CaAuSn in Imm2 by r2SCAN → ρa(300 K) 36 μΩ-cm, b-axis resistivity at 300 K 30 μΩ-cm, ρ (I ∥ c) at 300 K 40 μΩ-cm
ScNiZn in Cmcm by r2SCAN → ρa(300 K) 12 μΩ-cm, b-axis resistivity at 300 K 23 μΩ-cm, ρ (I ∥ c) at 300 K 22 μΩ-cm
Ti2InC MAX phase by r2SCAN → ρa(300 K) 8.7 μΩ-cm, ρ (I ∥ c) at 300 K 42 μΩ-cm [measured: resistivity = 20 μΩ cm (polycrystal, 295 K), resistivity = 20 μΩ cm (300 K)]
Ca2Pt2Cd in Immm by PBEsol + SOC → ρa(300 K) 9.5 μΩ-cm, b-axis resistivity at 300 K 14 μΩ-cm, ρ (I ∥ c) at 300 K 15 μΩ-cm
CuGeAsTe in R3m by r2SCAN → ρa(300 K) 44 μΩ-cm, ρ (I ∥ c) at 300 K 69 μΩ-cm
Co3Al9Si in P63/mmc by r2SCAN → ρa(300 K) 15 μΩ-cm, ρ (I ∥ c) at 300 K 19 μΩ-cm
SrAu3Ge in P4/nmm by r2SCAN → ρa(300 K) 67 μΩ-cm, ρ (I ∥ c) at 300 K 47 μΩ-cm
BaMg2 in P6_3/mmc by r2SCAN → ρa(300 K) 43 μΩ-cm, ρ (I ∥ c) at 300 K 130 μΩ-cm
Ta2N in P-31m by r2SCAN → ρa(300 K) 41 μΩ-cm, ρ (I ∥ c) at 300 K 19 μΩ-cm [measured: Ta2N (hexagonal): resistivity = 263 μΩ cm]
MnNb3S6 in P6_322 by PBEsol → ρa(300 K) 76 μΩ-cm, ρ (I ∥ c) at 300 K 130 μΩ-cm [measured: resistivity = 150 μΩ cm (298 K, layered crystal)]
NdPdP in P6_3/mmc by r2SCAN → ρa(300 K) 33 μΩ-cm, ρ (I ∥ c) at 300 K 130 μΩ-cm
V3B2 in P4/mbm by r2SCAN → ρa(300 K) 12 μΩ-cm, ρ (I ∥ c) at 300 K 7.0 μΩ-cm [measured: resistivity = 19 μΩ cm]